Computed values

Formula; Space group; System; Method; Remark; Result; expt.
NaSn2(PO4)3; R-3, rhombohedral; -; DFT (r2SCAN); -; "electron Fröhlich coupling constant 2.62; conduction-band polaron binding energy 170 meV; polaronic electron mass 0.87 m0; average LO phonon energy 63 meV"; -
Cd3Te2Se; Cc, monoclinic; -; Boltzmann equation in r2SCAN+rVV10; -; "fractional contribution of intermode tunnelling to κph at T = 300 K from the phonon Boltzmann equation in r2SCAN 4.47 %; max/min LTC anisotropy at 300 K (DFT-r2SCAN + BTE) 1.14; r2SCAN BTE phonon thermal conductivity κph in the direction of poorest heat conduction at 300 K 3.19 W/(m K); r2SCAN Boltzmann-equation mean phonon linewidth relative to frequency at 300 K 3.48 %; average lattice thermal conductivity at 300 K from the Boltzmann transport equation with r2SCAN 3.45 W/(m K)"; -
Rb3TmY2O6; C2/m; -; DFT (r2SCAN); -; "O 2p orbital occupancy per atom 5.1; normalized first moment of the occupied O 2p projected density of states about the VBM -1.04 eV"; -
Y2ScInN4; Cmmm, orthorhombic; ε_biax = -1.2% in the (001) plane; DFT (PBEsol); -; "E(ε) − E(0) 4.651 meV per atom; mean biaxial stress (tension positive) -4.786 GPa"; -
Sr4Ca4Mn7TiO24; Cm, monoclinic; -; r2SCAN+U; -; "b-axis hole effective mass 1.1 m0; a-axis hole effective mass 1.2 m0"; -
Al5P2Sb3; I-4m2; -; DFT (PBEsol); without LO-TO splitting; highest-frequency Γ mode without LO–TO splitting 400 cm⁻¹; -
YSeO3F; P21/m, monoclinic; -; DFT (PBEsol); -; lowest zone-center optical phonon frequency (negative if imaginary) 49.62 cm⁻¹; -
Hf2GaSb3; P-4m2, tetragonal; pressurized to 6 GPa; PET-MAD-S 1.6 (machine-learned potential); -; lowest zone-center optical phonon frequency (negative if imaginary) 74.86 cm⁻¹; -
SrCu2O4; I41/a, tetragonal; -; DFT (r2SCAN); -; "root-mean-square displacement of Sr along one axis at 298 K 0.079 angstrom; root-mean-square displacement of Cu along one axis at 298 K 0.068 angstrom; root-mean-square displacement of O along one axis at 298 K 0.084 angstrom"; -
Hg2(AsO4)F; C2/c; N on O's site, site 8f at 0.2 0.34 0.68, in equilibrium with the phases into which the crystal would decompose; r2SCAN with HSE06 band edges; -; "formation energy in the 0 charge state with the Fermi level at the valence band maximum 4.51 eV; formation energy in the -1 charge state with the Fermi level at the valence band maximum 5.96 eV"; -
Hf2TaAg; P4/mmm, tetragonal; -; DFT (r2SCAN); -; "unscreened Drude plasma energy 3.99 eV; unscreened plasma energy (minimum over polarisation directions) 2.51 eV; lowest-energy plasmon 14.73 eV; −Re(ε)/Im(ε) at a wavelength of 633 nm 0.28; solar absorptivity of the opaque material 38 %; luminous transmittance of a 10 nm thick film 20 %"; -
Tl4InI5; Immm, orthorhombic; -; PET-OMAD-S (machine-learned potential); -; "modulus of rigidity (Hill average) 5.69 GPa; Hill-averaged Young's modulus 15.28 GPa; ν (Hill average) 0.342; speed of sound (longitudinal, polycrystalline) 1.917 km s⁻¹; speed of sound (shear waves, polycrystal) 0.939 km s⁻¹; Debye characteristic temperature from elastic data 91.57 K"; -
MgAgAl4; C2/m, monoclinic; ε_biax = +1.6% in the (001) plane; DFT (r2SCAN); -; atomic volume 17.3 Å³ per atom; -
Ca2Cu; Pnma, orthorhombic; -; BEEF-vdW; -; DOS within ~0.4 eV of EF 0.798 states/eV per atom; -
TlFe(PO4)2; C2/m, monoclinic; -; r2SCAN+U; -; θCW -31 K; -
NiRu2Ir2; C2/c, monoclinic; -; DFT (r2SCAN); -; "magnitude of the Ru quadrupole coupling constant 22.3 MHz; position of the highest-frequency peak in the ruthenium NQR spectrum 6.61 MHz"; -
W3Ru2Ni; P4/mmm, tetragonal; -; HSE03; -; calculated E_gap 0.00 eV; -
Mg2Ag3In; Cmmm, orthorhombic; -; DFT (r2SCAN); -; formation energy per atom -0.17 eV atom⁻¹; -
Y2Cu7Ga3; P2/m; -; DFT (r2SCAN); -; "yttrium electric field gradient (Vzz) 5.04 ×10²¹ V/m²; asymmetry parameter η of the Y EFG tensor 0.27"; -
Tl2AgCuCl5; Cmc21, orthorhombic; -; r2SCAN+U+rVV10; -; electronic DOS at the Fermi energy 0.54 per eV per atom; -
4H-BaMnO2; -; -; PBEsol+DMFT at 600 K, paramagnetic; -; "max. local √⟨m_z²⟩ (DMFT) 4.75 μB; DMFT long-time local moment along one axis in the paramagnetic state, maximum over sites 4.72 μB; Eg (DMFT, paramagnetic) 1.9 eV"; -
YFeAl; Amm2, orthorhombic; -; DFT (r2SCAN); metallic, and in good metals electrons carry most of the heat; "B/G ratio 1.48; longitudinal sound velocity 5.52 km s⁻¹; S-wave velocity VS 3.29 km s⁻¹; average sound velocity 3.64 km s⁻¹; TD 409 K; theoretical minimum κL 0.96 W/(m K)"; -
Ca2Mg3H10; C2/m, monoclinic; -; DFT (r2SCAN); -; "E above hull 41 meV per atom; E_coh 2.56 eV atom⁻¹; D_calc 1.72 g cm⁻³"; -
alpha-PbO2-type SnO2(023); Pbcn, orthorhombic; SnO2-terminated, with SnO2 beneath, from the bulk band edges; DFT (r2SCAN); -; VBM depth below vacuum 7.59 eV; SnO2 (rutile, P42/mnm): surface ionisation energy = 8.5 eV
SmCu2O4; C2/c, monoclinic; -; DFT (r2SCAN); -; formation energy per atom -1.88 eV atom⁻¹; -
Ge3TeSe2; P3m1, trigonal; Co atom occupying a Ge lattice site, 1b position, (x, y, z) = (1/3, 2/3, 0.32), growth chemical potentials giving the defect its lowest E_form; r2SCAN+rVV10 with HSE06 band edges; -; ΔHf (EF = E_VBM + Eg/2) 0.91 eV; -
Al4BP5; R3m; -; PET-OMAD-S (machine-learned potential); -; atomic volume 18.7 Å³ per atom; -
CsFeMo2O8; P-3, trigonal; -; r2SCAN+U and HSE06; -; static relative permittivity 8.2; -
DyMoO4F; P21/c, monoclinic; -; DFT (r2SCAN); -; "F 2p orbital occupancy per atom 5.6; normalized first moment of the occupied F 2p projected density of states about the VBM -2.40 eV"; -
SrNi2GeAs; I4mm, tetragonal; -; DFT (r2SCAN); -; "elastic constant C11 178 GPa; elastic constant C12 37.3 GPa; elastic constant C13 48.4 GPa; elastic constant C33 81.3 GPa; elastic constant C44 38.0 GPa; elastic constant C66 29.6 GPa"; -
Sc2Ir5ZnB2; P4/mbm, tetragonal; -; DFT (r2SCAN); -; formation energy per atom -0.85 eV atom⁻¹; -
HfZrCoNi; Amm2, orthorhombic; ε_biax = +2% in the (001) plane; r2SCAN+rVV10; -; "DOS within ~0.2 eV of EF 0.748 states/eV per atom; mean carrier speed at the Fermi energy 3.189 10⁵ m/s; E(ε) − E(0) 4.470 meV per atom; mean biaxial stress (tension positive) 2.158 GPa"; -